DFT results

formula	space group	system	method	remark	result	experimental value
InAu2FeO6	C2/c	-	HSE06	-	size of the largest magnetic moment inside any iron atomic sphere 4.04 μB	-
HgTe	P3221	-	r2SCAN and r2SCAN+rVV10	-	static relative permittivity 32.8	HgTe (F-43m): static permittivity 20 (reststrahlen reflectivity)
Al3Ni2CoHf3	P-62m	-	r2SCAN	-	average Hf Bader charge 1.52 e; average Co Bader charge -3.33 e; average Ni Bader charge -2.40 e; average Al Bader charge 1.20 e	-
GaNiV	I4mm	-	HSE06	-	computed band gap 0.00 eV	-
InV3O8	P1	-	r2SCAN+U	-	bulk elastic modulus 139 GPa	-
CdHg2SeS2	Cmc21	hole transport	r2SCAN with spin–orbit coupling	The undoped crystal's own electrons and holes change the coefficient by 10 μV/K or more up to 10¹⁹ per cm³ at 600 K and up to 10²⁰ at 900 K, and the second set's often at heavier doping and lower temperature too. Those values, of which some even have their sign reversed, hang on the gap, and on giving electrons and holes the same relaxation time. r2SCAN usually makes a gap too narrow. HSE06 gives these bands a gap of 0.79 eV	S (600 K, doping 1e+18 cm⁻³) -117 uV/K; S (600 K, doping 1e+19 cm⁻³) 389 uV/K; S (600 K, doping 1e+20 cm⁻³) 265 uV/K; S (600 K, doping 1e+21 cm⁻³) 107 uV/K	-
SnZn2SiAs4	I-4	tin-site antimony (Sb_Sn), growth conditions giving the lowest defect formation energy	r2SCAN with HSE06 band edges	-	energy of formation for net charge +1 with the electron chemical potential at the VBM -0.02 eV; energy of formation for net charge 0 with the electron chemical potential at the VBM 1.03 eV; energy of formation for net charge -1 with the electron chemical potential at the VBM 2.43 eV	-
SnZr3	Pmmn	-	BEEF-vdW	-	formation energy per atom -0.33 eV atom⁻¹	-
β-SeO2	Pmc21	-0.8% biaxial strain in the (001) plane	rVV10	-	lowest Γ-point phonon frequency excluding acoustic modes (imaginary reported as negative) 32.55 1/cm	-
Al6Ca2SrC6	P-31m	-	r2SCAN	-	bulk elastic modulus 129 GPa	-
amorphous Fe69Nb18B13	-	-	r2SCAN	a learned potential made the glass; this method failed its lab check	phonon contribution to the thermal conductivity at 300 K 0.81 W/m·K	-
Pb4SSe2Te	P2/m	-	optB88-vdW	-	formation energy per atom -0.62 eV atom⁻¹	-
BaAl2O4	Ama2	-	r2SCAN	-	energy separation between the two highest valence bands 0.15 eV	-
PdNiSr6	P-31c	-	r2SCAN	-	resistivity–mean free path product along the worst axis 63.2 ×10⁻¹⁶ Ω m²; spin polarization of the current 7 %	-
BiLi2Cs4Sb	P-6m2	-	r2SCAN+rVV10	-	electron DOS mass mde 0.20 m₀; effective density of states in the conduction band at 300 K 2.2e+18 cm⁻³; splitting between the lowest and second-lowest conduction bands 1.19 eV; hole effective mass mp* 2.3 m₀; valence-band density-of-states effective mass 3.6 m₀; effective valence band density of states (300 K) 1.7e+20 cm⁻³	-
strontium orthostannate (Sr2SnO4)	Pbam	at T = 300 K	r2SCAN	-	frequency ω at which the normalized cumulative κL of 100 nm grains reaches 50% 88 1/cm; frequency ω at which the normalized cumulative κL of 100 nm grains reaches 90% 217 1/cm	-
Al2CrO5	C2/c	at 600 K	r2SCAN+U	-	frequency ω at which the normalized cumulative κL of 100 nm grains reaches 50% 146 1/cm; frequency ω at which the normalized cumulative κL of 100 nm grains reaches 90% 400 1/cm	-
potassium hexabromoniobate(IV) (K2NbBr6)	P21/c	-	r2SCAN+rVV10 shifted to the HSE06 gap	-	computed E_onset − Eg 0.06 eV; direct-transition absorption onset at α = 10 × 10⁴ cm⁻¹ 1.48 eV; α_direct at λ = 589 nm 0.00 per μm; theoretical maximum power conversion efficiency of a 0.5 μm thick solar cell from direct absorption 13.1 %	-
Ir3NiY2Si4	P-4m2	-	r2SCAN	-	bulk elastic modulus 177 GPa	-
Sc3MnMg2S8	C2/m	-	r2SCAN	-	bulk elastic modulus 74 GPa	-
ZnHgSe2	Pna21	selenium self-interstitial (Se_i)	r2SCAN+rVV10 with HSE06 band edges	-	ZPL (e⁻ capture at q = +1) 0.73 eV; reorganization energy for electron capture by the q = +1 defect 0.34 eV; average phonon energy ⟨ħω⟩ for electron trapping at a defect of charge +1 16 meV; lower limit of the Huang-Rhys parameter for electron capture at q = +1 21.4; classical barrier height Eb for radiationless electron capture at defect charge +1 0.11 eV; peak emission energy Eem for electron capture at charge +1 (if radiative) 0.39 eV	-
KGeH2	P1	-	r2SCAN	-	formation energy per atom -0.19 eV atom⁻¹	-
Si2GeSn	P3m1	-	OFR2	-	cell volume per atom 23.8 Å^3/atom	-
TiNi9Al2	P4/mmm	-	r2SCAN	metallic, and in good metals electrons carry most of the heat	B/G 1.99; longitudinal sound velocity 6.62 km/s; sound velocity vT (shear mode) 3.63 km/s; Debye sound velocity vD 4.05 km/s; Debye temperature (ΘD) 541 K; minimum lattice thermal conductivity 1.6 W/m·K	-
Ba3P3N7	P2/c	-	HSE06	-	ion-clamped dielectric constant 4.39; refractive index n 2.09; birefringence δ 0.068; electronic zero-frequency reflectivity R(0) 0.125; electronic polarizability 24.8 Å³ per formula unit	-
rock-salt strontium oxide	-	-	GW (G0W0 from r2SCAN)	-	computed band gap 5.08 eV	band gap 6.0 eV (NaCl type, approximate)
Mg5TeSe4	P3m1	-	r2SCAN+rVV10	-	specific heat cv at 298 K 0.407 J g⁻¹ K⁻¹	-
ScNiGa2	Cmcm	(021) surface, ending in Sc over Ga	r2SCAN	-	outward relaxation of surface Sc atoms relative to the slab center -0.20 Å	-
In6Zr5Hf	Immm	-	r2SCAN	-	ε2^inter(0.5 eV) 23; ε2^inter(0.75 eV) 16; ε2^inter(1 eV) 13; ε2^inter(1.25 eV) 19; ε2^inter(1.5 eV) 19; ε2^inter(2 eV) 17	-
RhV7	Im-3m	rhodium-site iridium (Ir_Rh), 1/4 substitution	HSE06	-	density of electronic states g(E) within roughly 0.4 eV on either side of the Fermi level 0.938 states/eV per atom	-
InAuSe2	R-3m	-	PBEsol	-	density of electronic states g(E) within roughly 0.2 eV on either side of the Fermi level 0.508 states/eV per atom; mean magnitude of the group velocity on the Fermi surface 6.408 10⁵ m/s	-
Ga3Sr3N5	P-1	-	r2SCAN	-	specific heat cv at 298 K 0.411 J g⁻¹ K⁻¹	-